Calculated properties

The (101) surface of NiBi3 (space group Pnma) (no spin) was studied in r2SCAN+rVV10, where its E_vac − E_F equals 3.8 eV.

the In(001) (I4/mmm)/FeB(110) (Pnma) interface was studied in r2SCAN+rVV10, where its work of separation equals 1.92 J/m², its closest atomic contact across the interface equals 2.44 angstrom and its work function difference (In minus FeB) equals -0.723 eV.

Cu2CdSiSe2S2 (space group C2) (T/K = 300) was studied in r²SCAN, where its upper cut-off frequency enclosing 50% of the integrated spectral thermal conductivity κ(ω) for 100 nm grains equals 38 cm^-1 and its upper cut-off frequency enclosing 90% of the integrated spectral thermal conductivity κ(ω) for 100 nm grains equals 75 cm^-1.

C6H2Br2N2O (space group P212121) (at 1 GPa) was studied in HSE12s, where its calculated energy gap equals 2.6 eV.

Within r²SCAN, HfNi9Ge2 (space group P4/mmm) is found to have an electronic density of states at the Fermi level N(E_F) of 0.41 per eV per atom.

Within rVV10+SOC, Zr3S2Se4 (space group P-3m1) ((0001)-plane biaxial strain: -2%) (remark: without LO-TO splitting) is found to have a highest phonon wavenumber at q = 0 (without LO–TO splitting) of 321 cm^-1.

Within MS2, α-Cs3Sb2Cl9 (space group P321) is found to have a calculated direct band gap of 2.62 eV. When Cs3Sb2Cl9 (orthorhombic beta phase, Pnma) is measured, the optical gap is 2.86 eV (UV-vis absorption).

PaOSeCl (space group R3m) was studied in r2SCAN+rVV10 shifted to the HSE06 gap, where its ordinary refractive index at 589 nm equals 3.24 and its index of refraction for c-polarized light (589 nm) equals 2.76.